DFT results

Nb3Ta2Zr [No. 123] was studied in rev-vdW-DF2, where its cell volume per atom equals 18.6 Å³ per atom. Within r²SCAN+rVV10, Sr8SbP4 [No. 12] is found to have a cell volume per atom of 40.8 Å³ per atom. C26H34N4O6S2 [No. 2] was studied in r²SCAN+rVV10, where its cell volume per atom equals 9.1 Å³ per atom. Al3Zr [No. 123] was studied in r²SCAN, where its cell volume per atom equals 17.3 Å³ per atom. Experimentally, Al3Zr (I4/mmm) has a volume of 17.26 Å³/atom (diffraction). PuBN2 [No. 167] was studied in r²SCAN, where its cell volume per atom equals 11.9 Å³ per atom. Within PBEsol+D3(BJ), ordered Mg0.5Zn0.5S0.75Te0.25 [No. 160] (under biaxial strain of -0.75% in the (0001) plane) is found to have a cell volume per atom of 22.1 Å³ per atom. Within r²SCAN+U, RhFe2Sr3O9 [No. 123] is found to have a cell volume per atom of 11.8 Å³ per atom. Sr2VO4F [I41/amd] was studied in r²SCAN, where its cell volume per atom equals 18.2 Å³ per atom. ScGaY2N4 [Cmmm] was studied in r²SCAN, where its cell volume per atom equals 12.9 Å³ per atom. Within MACE-MPA-0 (machine-learned potential), Cs2TeO3 [No. 150] is found to have a cell volume per atom of 28.2 Å³ per atom. ZrMn2Ba3O9 [No. 194] was studied in r²SCAN+U, where its cell volume per atom equals 13.4 Å³ per atom. Within r²SCAN, ordered SrZr0.2Ti0.8O3 [No. 123] is found to have a cell volume per atom of 12.4 Å³ per atom. Within HSE06, In3GaP3As [Pm] (-1.5% biaxial strain in the (001) plane) is found to have a cell volume per atom of 24.4 Å³ per atom. IrCsPoO6 [No. 74] was studied in r²SCAN, where its cell volume per atom equals 16.1 Å³ per atom. Within r²SCAN, SnAlCuS4 [No. 74] is found to have a cell volume per atom of 19.0 Å³ per atom. ordered In0.4Ga0.6As0.4Sb0.6 [No. 160] (under biaxial strain of +0.5% in the (10-10) plane) was studied in PBEsol, where its cell volume per atom equals 28.6 Å³ per atom.